La6Al7 (R-3m)
functional: GGA-PBEsol
cell length a: 5.793 Å
c-axis length: 32.58 Å

Ag7Co2SbSn2 (P-3m1, no. 164), external pressure of 12 GPa
functional: GGA-PBEsol
cell length a: 4.435 Å
c-axis length: 10.95 Å
density: 10.97 g cm⁻³
average nearest-neighbour interatomic distance: 2.676 Å
mean distance between the cobalt site and the 8 closest atoms: 2.700 Å

C7H3ClN2O2 (P-1, no. 2), external pressure of 1.5 GPa
functional: r2SCAN+D3(BJ)
cell length a: 6.929 Å
unit cell dimension b: 7.081 Å
c-axis length: 7.562 Å
density: 1.826 g cm⁻³
average nearest-neighbour interatomic distance: 1.222 Å
shortest H nearest-neighbour distance: 1.078 Å
expt.: C7H3ClN2O2 (P-1): a = 7.226, b = 7.761, c = 7.797 Å (single crystal, 294 K, single-crystal X-ray diffraction, on the paper's own axes)

Ca4P2ClI (R-3m)
functional: r²SCAN
cell length a: 4.249 Å
c-axis length: 42.46 Å
density: 2.886 g cm⁻³
average nearest-neighbour interatomic distance: 2.938 Å

Al3Ni2Sc (P63/mmc, no. 194), Cu replacing Ni, 1/16 substitution
functional: r²SCAN
cell length a: 4.045 Å
c-axis length: 12.50 Å
⟨d⟩ from the doped site to its 7 NNs: 2.519 Å
ΔV_atom/V_atom: 0.341 %

AlAs2Ga3N2 (P3m1, no. 156)
functional: GGA-PBEsol
cell length a: 3.544 Å
c-axis length: 12.02 Å

Mn5O8 (R-3m, no. 166), P replacing O (3-fold site), 1/16 substitution
functional: GGA-PBEsol
cell length a: 5.793 Å
c-axis length: 14.30 Å
⟨d⟩ from the doped site to its 3 NNs: 2.288 Å
ΔV_atom/V_atom: 4.045 %

AlInTe3 (Cc, no. 9), Cd replacing Al, 1/6 substitution
functional: r²SCAN
cell length a: 7.543 Å
unit cell dimension b: 13.18 Å
c-axis length: 7.379 Å
⟨d⟩ from the doped site to its 4 NNs: 2.824 Å
ΔV_atom/V_atom: 0.306 %